DFT results

Q: What does r²SCAN give for Mg2Cu6Al5 (Pm-3)?
A: The elastic stiffness constant C11 is 202 GPa, the elastic stiffness constant C12 is 67.9 GPa and the elastic stiffness constant C44 is 68.8 GPa.

Q: What does r²SCAN give for MgGa2 (P6/mmm)?
A: The elastic stiffness constant C11 is 79.7 GPa, the elastic stiffness constant C12 is 61.4 GPa, the elastic stiffness constant C13 is 44.7 GPa, the elastic stiffness constant C33 is 76.1 GPa and the elastic stiffness constant C44 is 16.9 GPa.

Q: What does r²SCAN give for Ti₆BiSb (Amm2, No. 38)?
A: The elastic stiffness constant C44 is 51.3 GPa, the elastic stiffness constant C55 is 33.6 GPa and the elastic stiffness constant C66 is 54.9 GPa.

Q: What does r²SCAN+rVV10 and r²SCAN give for ordered Hg₀.₅Zn₀.₅Te (Cm, No. 8)?
A: The elastic stiffness constant C46 is 5.7 GPa.

Q: What does r²SCAN give for V₂MoRu (Fm3̄m, No. 225)?
A: The elastic stiffness constant C11 is 498 GPa, the elastic stiffness constant C12 is 140 GPa and the elastic stiffness constant C44 is 95.7 GPa.

Q: What does r²SCAN give for Ag4ZnGa5 (C2/m)?
A: The elastic stiffness constant C11 is 114 GPa, the elastic stiffness constant C12 is 59.9 GPa, the elastic stiffness constant C13 is 53.1 GPa, the elastic stiffness constant C22 is 76.3 GPa, the elastic stiffness constant C23 is 64.7 GPa and the elastic stiffness constant C33 is 128 GPa.

Task: estimate the r²SCAN result for YSiO₂N (Cmcm, No. 63).
Answer: elastic stiffness constant C44 115 GPa, elastic stiffness constant C55 95.8 GPa and elastic stiffness constant C66 52.3 GPa

Q: What does r²SCAN give for CaTiPt2Ga2 (P-3m1)?
A: The elastic stiffness constant C11 is 221 GPa, the elastic stiffness constant C12 is 128 GPa, the elastic stiffness constant C13 is 48.1 GPa, the elastic stiffness constant C33 is 105 GPa, the elastic stiffness constant C44 is 26.0 GPa and the elastic stiffness constant C14 is 4.4 GPa.

Q: What does r²SCAN give for V₆Cr₅Mn (Immm, No. 71)?
A: The elastic stiffness constant C44 is 44.1 GPa, the elastic stiffness constant C55 is 105 GPa and the elastic stiffness constant C66 is 44.9 GPa.

Q: What does r²SCAN+U give for LaMoO4 (Cmcm)?
A: The elastic stiffness constant C11 is 221 GPa, the elastic stiffness constant C12 is 31.8 GPa, the elastic stiffness constant C13 is 45.4 GPa, the elastic stiffness constant C22 is 146 GPa, the elastic stiffness constant C23 is 72.1 GPa and the elastic stiffness constant C33 is 106 GPa.

Task: estimate the r²SCAN result for BaMg₂Al₂N₄ (Cm, No. 8).
Answer: elastic stiffness constant C11 235 GPa, elastic stiffness constant C12 87.4 GPa, elastic stiffness constant C13 73.8 GPa, elastic stiffness constant C22 273 GPa, elastic stiffness constant C23 89.5 GPa and elastic stiffness constant C33 228 GPa

Q: What does r²SCAN give for Ni5GaB (P4/mmm)?
A: The elastic stiffness constant C11 is 293 GPa, the elastic stiffness constant C12 is 211 GPa, the elastic stiffness constant C13 is 156 GPa, the elastic stiffness constant C33 is 334 GPa, the elastic stiffness constant C44 is 74.9 GPa and the elastic stiffness constant C66 is 163 GPa.

Task: estimate the r²SCAN+rVV10 result for Sr2CaSbN (P4/mmm).
Answer: elastic stiffness constant C11 120 GPa, elastic stiffness constant C12 16.2 GPa, elastic stiffness constant C13 26.5 GPa, elastic stiffness constant C33 120 GPa, elastic stiffness constant C44 49.1 GPa and elastic stiffness constant C66 36.5 GPa

Q: What does r²SCAN+rVV10 and r²SCAN give for trigonal Se (P3121)?
A: The elastic stiffness constant C11 is 22.7 GPa, the elastic stiffness constant C12 is 8.5 GPa, the elastic stiffness constant C13 is 21.4 GPa, the elastic stiffness constant C33 is 90.1 GPa, the elastic stiffness constant C44 is 22.7 GPa and the elastic stiffness constant C14 is 8.6 GPa.
Experiment gives Se (P3121) a C11 of 18.7 GPa (hexagonal, single crystal, 300 K), a C12 of 6.6 GPa (at room temperature, on a single crystal), a C13 of 26.2 GPa (hexagonal, single crystal, 300 K), a C33 of 74.1 GPa (hexagonal, single crystal, 300 K) and a C44 of 18.3 GPa (single crystal).

Task: estimate the r²SCAN result for YPt₈P₂ (C2/m, No. 12).
Answer: elastic stiffness constant C44 56.7 GPa, elastic stiffness constant C55 61.6 GPa, elastic stiffness constant C66 69.8 GPa, elastic stiffness constant C15 -0.2 GPa, elastic stiffness constant C25 -10.0 GPa and elastic stiffness constant C35 13.2 GPa

Q: What does r²SCAN+rVV10 give for C₂₄H₃₂FeN₈O₄ (P1̄, No. 2)?
A: The elastic stiffness constant C11 is 47.8 GPa, the elastic stiffness constant C12 is 5.1 GPa, the elastic stiffness constant C13 is 38.0 GPa, the elastic stiffness constant C22 is 25.5 GPa, the elastic stiffness constant C23 is 3.4 GPa and the elastic stiffness constant C33 is 59.1 GPa.

Task: estimate the r²SCAN result for Ta₃O₇F (Cmmm, No. 65).
Answer: elastic stiffness constant C44 73.1 GPa, elastic stiffness constant C55 71.8 GPa and elastic stiffness constant C66 132 GPa

Q: What does r²SCAN give for Sr₁₂Au₆Al (Im3̄, No. 204)?
A: The elastic stiffness constant C11 is 39.3 GPa, the elastic stiffness constant C12 is 12.9 GPa and the elastic stiffness constant C44 is 5.5 GPa.

Q: What does r²SCAN+rVV10 give for Ca₂In₃Bi₃ (Pmmm, No. 47)?
A: The elastic stiffness constant C11 is 63.5 GPa, the elastic stiffness constant C12 is 36.1 GPa, the elastic stiffness constant C13 is 39.4 GPa, the elastic stiffness constant C22 is 51.7 GPa, the elastic stiffness constant C23 is 39.3 GPa and the elastic stiffness constant C33 is 51.9 GPa.

Q: What does r²SCAN+U give for MgTi₃O₆ (R3̄, No. 148)?
A: The elastic stiffness constant C11 is 311 GPa, the elastic stiffness constant C12 is 100 GPa, the elastic stiffness constant C13 is 81.7 GPa, the elastic stiffness constant C33 is 251 GPa, the elastic stiffness constant C44 is 75.5 GPa and the elastic stiffness constant C14 is 14.4 GPa.

Q: What does r²SCAN give for Co₅Ga₆ (Immm, No. 71)?
A: The elastic stiffness constant C11 is 281 GPa, the elastic stiffness constant C12 is 114 GPa, the elastic stiffness constant C13 is 60.4 GPa, the elastic stiffness constant C22 is 245 GPa, the elastic stiffness constant C23 is 114 GPa and the elastic stiffness constant C33 is 273 GPa.

Q: What does r²SCAN+rVV10 give for C₂₂H₂₈Ag₂N₄O₁₀S₂ (P1̄, No. 2)?
A: The elastic stiffness constant C44 is 12.5 GPa, the elastic stiffness constant C55 is 28.2 GPa, the elastic stiffness constant C66 is 5.4 GPa, the elastic stiffness constant C14 is 6.6 GPa, the elastic stiffness constant C15 is -12.8 GPa and the elastic stiffness constant C16 is -4.4 GPa.

Task: estimate the r²SCAN and PBEsol+U result for BiRuO4 (Pc).
Answer: elastic stiffness constant C44 108 GPa, elastic stiffness constant C55 49.1 GPa, elastic stiffness constant C66 28.8 GPa, elastic stiffness constant C15 24.3 GPa, elastic stiffness constant C25 -15.0 GPa and elastic stiffness constant C35 25.5 GPa

Q: What does r²SCAN give for Sc3InO (Cmcm)?
A: The elastic stiffness constant C44 is 82.8 GPa, the elastic stiffness constant C55 is 71.7 GPa and the elastic stiffness constant C66 is 67.3 GPa.

Task: estimate the r²SCAN result for Zr₄C₃O (Cmmm, No. 65).
Answer: elastic stiffness constant C44 156 GPa, elastic stiffness constant C55 173 GPa and elastic stiffness constant C66 152 GPa

Q: What does r²SCAN give for Co₃Si (Cmcm, No. 63)?
A: The elastic stiffness constant C44 is 118 GPa, the elastic stiffness constant C55 is 160 GPa and the elastic stiffness constant C66 is 149 GPa.

Task: estimate the r²SCAN result for K2TiO3 (Cmcm).
Answer: elastic stiffness constant C11 101 GPa, elastic stiffness constant C12 40.7 GPa, elastic stiffness constant C13 15.8 GPa, elastic stiffness constant C22 97.6 GPa, elastic stiffness constant C23 40.8 GPa and elastic stiffness constant C33 171 GPa

Q: What does r²SCAN+rVV10 give for PtC8H12S4 (P-1)?
A: The elastic stiffness constant C24 is 9.6 GPa, the elastic stiffness constant C25 is -3.8 GPa, the elastic stiffness constant C26 is -8.3 GPa, the elastic stiffness constant C34 is 0.9 GPa, the elastic stiffness constant C35 is -0.4 GPa and the elastic stiffness constant C36 is 0.3 GPa.

Task: estimate the r²SCAN+rVV10 result for SnTeSe₄ (P2/m, No. 10).
Answer: elastic stiffness constant C46 -3.4 GPa

Task: estimate the r²SCAN result for V5W2Mo (I4/mmm).
Answer: elastic stiffness constant C11 277 GPa, elastic stiffness constant C12 214 GPa, elastic stiffness constant C13 160 GPa, elastic stiffness constant C33 325 GPa, elastic stiffness constant C44 31.6 GPa and elastic stiffness constant C66 86.9 GPa

Q: What does r²SCAN give for La2Ru2Zn2C (C2/m)?
A: The elastic stiffness constant C46 is -0.6 GPa.

Task: estimate the r²SCAN result for FeSi₂ (C2/m, No. 12).
Answer: elastic stiffness constant C46 13.7 GPa